Calculated properties

r2SCAN, at 300 K with vibrations gives CaPb₃Te₄ in Pm-3m a phonon-corrected volume V at 300 K from the r2SCAN meta-GGA of 35.09 Å^3/atom.
r2SCAN, at 300 K with vibrations gives Co2FeSi in Fm-3m a phonon-corrected volume V at 300 K from the r2SCAN meta-GGA of 11.08 Å^3/atom.
r2SCAN, at 300 K with vibrations predicts that CaErGa in Pnma has a phonon-corrected volume V at 300 K from the r2SCAN meta-GGA of 27.23 Å^3/atom.
In experiments on Th3Si2 (P4/mbm), the volume is 25.50 Å³/atom (diffraction). r2SCAN, at 300 K with vibrations predicts that Th₃Si₂ in P4/mbm has a phonon-corrected volume V at 300 K from the r2SCAN meta-GGA of 25.93 Å^3/atom.
r2SCAN, at 300 K with vibrations gives YZn₄Al₄P₈ in P-3m1 a phonon-corrected volume V at 300 K from the r2SCAN meta-GGA of 20.06 Å^3/atom.
Experiment gives MnS (Fm-3m) a volume of 17.82 Å³/atom (diffraction). r2SCAN, at 300 K with vibrations gives alpha-MnS in Fm-3m a phonon-corrected volume V at 300 K from the r2SCAN meta-GGA of 17.52 Å^3/atom.
Experimentally, TaBO4 (I41/amd) has a volume of 8.82 Å³/atom (diffraction). r2SCAN, at 300 K with vibrations gives TaBO₄ in I4₁/amd a phonon-corrected volume V at 300 K from the r2SCAN meta-GGA of 8.92 Å^3/atom.
r2SCAN, at 300 K with vibrations predicts that Nd₃Gd(BO₃)₄ in Pm has a phonon-corrected volume V at 300 K from the r2SCAN meta-GGA of 11.77 Å^3/atom.